Calculated properties

Task: estimate the r2SCAN result for orthorhombic TbAlB4 (Cmmm).
Answer: lowest plasma frequency of any direction 3.01 eV, highest plasma frequency of any direction 5.61 eV, root-mean-square Fermi velocity 7.95 10⁵ m/s, resistivity times mean free path 23.9 10⁻¹⁶ Ω m², resistivity times mean free path, along the best axis 14.1 10⁻¹⁶ Ω m² and resistivity times mean free path, along the worst axis 43.9 10⁻¹⁶ Ω m²

Task: estimate the r2SCAN result for Sr2GaAlS5 (Cmc21).
Answer: elastic constant (C11) 134 GPa, elastic constant (C12) 38.1 GPa, elastic constant (C13) 28.2 GPa, elastic constant (C22) 60.0 GPa, elastic constant (C23) 41.8 GPa and elastic constant (C33) 83.9 GPa

As measured, ZnSe0.5Te0.5 (alloy, F-43m) has a band gap of 2.12 eV.
Task: estimate the PBEsol result for Zn2SeTe (P-4m2).
Answer: calculated smallest direct gap 0.907 eV

Q: What does r2SCAN give for Li4RuTcO6 (C2)?
A: The energy of formation is -1.86 eV per atom.

Q: What does r2SCAN give for monoclinic Hf2CoRhSb2 (Pm)?
A: The mean Bader charge (Hf) is 1.63 e, the mean Bader charge (Co) is -0.97 e, the mean Bader charge (Rh) is -1.40 e and the mean Bader charge (Sb) is -0.45 e.

Task: estimate the r2SCAN result for tetragonal ScTaCo (P4/nbm).
Answer: volume 16.6 Å³ per atom

Task: estimate the LAK result for tetragonal B5N4P (I-4).
Answer: hole mass (harmonic mean over directions) 0.533 m_e

Task: estimate the PBEsol+DMFT at 600 K with a fixed double counting result for rhombohedral NbCrC2 (R-3m) (double counting: fixed, bands: pbesol, kelvin: 600).
Answer: magnetic ions' share of the states at the poorer edge of the gap by DMFT, taken as 0 if there is no gap or a wide band sets it 0.00 %

Task: estimate the PBEsol result for rhombohedral ordered Ge0.5Si3.5C (R3m) (biaxially strained by -1% in the (0001) plane).
Answer: lowest optical phonon at the zone centre (negative if imaginary) 72.77 cm⁻¹

Task: estimate the r2SCAN result for HfTi2Pd4As4 (Pm).
Answer: states at the Fermi level 0.16 per eV per atom

In the lab, La2O2Te (I4/mmm) shows a volume of 22.26 Å³/atom (diffraction).
Task: estimate the HSE06 result for La2O2Te (P-3m1).
Answer: volume 22.4 Å³ per atom

Task: estimate the r2SCAN result for cubic Ba2PtTiO6 (Fm-3m).
Answer: field gradient Vzz (Ba) 0.00 ×10²¹ V/m², field gradient Vzz (Pt) 0.00 ×10²¹ V/m², field gradient Vzz (Ti) 0.00 ×10²¹ V/m², field gradient Vzz (O) 13.2 ×10²¹ V/m², field gradient's asymmetry (O) 0.00 and quadrupole coupling size (O) 8.17 MHz